| compound | space group | case | experiment | functional | remark | result |
|---|---|---|---|---|---|---|
| monoclinic Y2Al3Si2 | C2/m | - | - | DFT-r2SCAN | - | free-carrier plasma energy without interband screening 4.30 eV; minimum unscreened plasma energy over polarizations 3.85 eV; energy of the lowest plasmon mode 15.49 eV; percentage of solar radiation absorbed by an opaque slab 41 %; visible light transmittance of a 10 nm film 16 %; spectral width of the hyperbolic regime 0.00 eV |
| amorphous Al55Si26P19 oxide | - | - | - | r2SCAN+rVV10 | a learned potential made the glass | harmonic specific heat at 100 K 0.253 J/g·K; harmonic specific heat at 150 K 0.413 J/g·K; harmonic specific heat at 200 K 0.549 J/g·K; harmonic specific heat at 250 K 0.663 J/g·K; harmonic specific heat at 300 K 0.756 J/g·K; harmonic specific heat at 400 K 0.893 J/g·K |
| monoclinic In6AlAs2Sb5 | Cm | - | - | B1WC | - | calculated direct gap Eg,dir 0.369 eV |
| Na3Ca(CO3)(PO4) | P21/m | - | - | r2SCAN shifted to the HSE06 gap | - | direct absorption onset at α = 1 μm⁻¹ 7.49 eV; calculated absorption onset energy minus bandgap 1.29 eV; direct absorption onset at α = 10 μm⁻¹ 8.03 eV; α_direct at λ = 589 nm 0.00 per μm; maximum theoretical PV efficiency for a 0.5-micrometer-thick absorber (direct absorption only) 0.0 % |
| orthorhombic YCoGe3 | Cmmm | - | - | DFT-r2SCAN | - | real part of the dielectric constant at a wavelength of 633 nm 8.8; ε″(633 nm) 17 |
| AgCuV2O6 | C2/c | - | - | DFT-r2SCAN | - | CBM effective mass 2.60 m0 |
| tetragonal NaSr2BiO | P4/mmm | - | - | r2SCAN+rVV10 | - | absolute value of the nuclear quadrupole coupling constant of strontium 77.0 MHz; highest Sr NQR frequency 12.8 MHz; principal component of the electric field gradient at the bismuth site -4.69 ×10²¹ V/m²; EFG asymmetry parameter η at the Bi site 0.00; absolute value of the nuclear quadrupole coupling constant of bismuth 47.9 MHz; highest Bi NQR frequency 7.98 MHz |
| osmium(0001)/hafnium carbide (110) interface | - | - | - | r2SCAN+rVV10 | - | vertical distance across the interface 1.60 Å |
| orthorhombic TaNb14Rh | Cmmm | - | - | DFT-r2SCAN | - | free-carrier plasma energy without interband screening 5.96 eV; minimum unscreened plasma energy over polarizations 5.13 eV; energy of the lowest plasmon mode 10.90 eV; plasmonic figure of merit −ε′/ε″ at 633 nm 0.36; percentage of solar radiation absorbed by an opaque slab 30 %; visible light transmittance of a 10 nm film 19 % |
| Cu3Au-type CrPt3 | - | (001) plane strained biaxially by +1.5% | unstrained CrPt3 (Cu3Au type, Pm-3m): saturation moment per atom 0.545 μB (0 K, ordered state) | DFT-PBEsol | - | net spin moment 0.66 μB per atom |
| CaYCuSe2S | Cmcm | - | - | HSE06+SOC | - | thermopower S (undoped, a direction, 900 K) -563 μV/K; undoped b-axis Seebeck coefficient at 900 K -161 μV/K |
| YZn3Mn4O12 | Im-3 | - | - | DFT-r2SCAN | - | mean local plus induced spin moment per Mn atom 3.24 μB |
| monoclinic AgGaSi3H2Br2Cl | C2/m | - | - | DFT-r2SCAN | - | density 3.52 g/cm^3; signed distance to the hull of all other phases (positive above) 63 meV atom⁻¹; cohesive energy of the solid 3.21 eV/atom |
| tetragonal TaNb2Ga2 | P4/mbm | - | - | r2SCAN+rVV10 | - | ΔHf -0.46 eV/atom |
| rhombohedral Tl2InGaCl6 | R-3 | - | - | r2SCAN+SOC | - | valence-band spin splitting Δv 0.00 meV; valence-band spin-splitting coefficient α 0.00 eV Å; spin splitting ΔCB 0.00 meV; spin-splitting coefficient αCB 0.00 eV Å |
| double perovskite In2MnNiO6 | - | - | ordered moment 3 μB (for Mn, 1.5 K, neutron powder diffraction) | r2SCAN+rVV10 | - | largest on-site spin moment 2.766 μB |